DFT results

GW (G₀W₀@r2SCAN) run on orthorhombic tin(II) oxide (SnO) (Pmn2_1), start: r²SCAN finished: computed band gap = 2.47 eV; vs measured: SnO (P4/nmm): band gap 0.7 eV
r2SCANh run on triclinic YBi23Ge2O40 (P1) finished: computed band gap = 3.66 eV
vdW-DF2 run on trigonal KPdAu3C6N6 (P312) finished: computed band gap = 0.00 eV
DFT-r2SCAN run on AlB2-type ZrB2 (P6/mmm) finished: computed band gap = 0.00 eV
DFT-HSE06 run on orthorhombic C2H6AlF4N5 (Fdd2) finished: computed band gap = 5.72 eV
DFT-r2SCAN run on triclinic Sr4SnSi2GeO12 (P1) finished: computed band gap = 3.43 eV
HSEsol run on monoclinic Al31Ge16BiTe16 (P2) finished: computed band gap = 1.00 eV
DFT-HSE06 run on MgPtAu2 (I-4m2) finished: computed band gap = 0.00 eV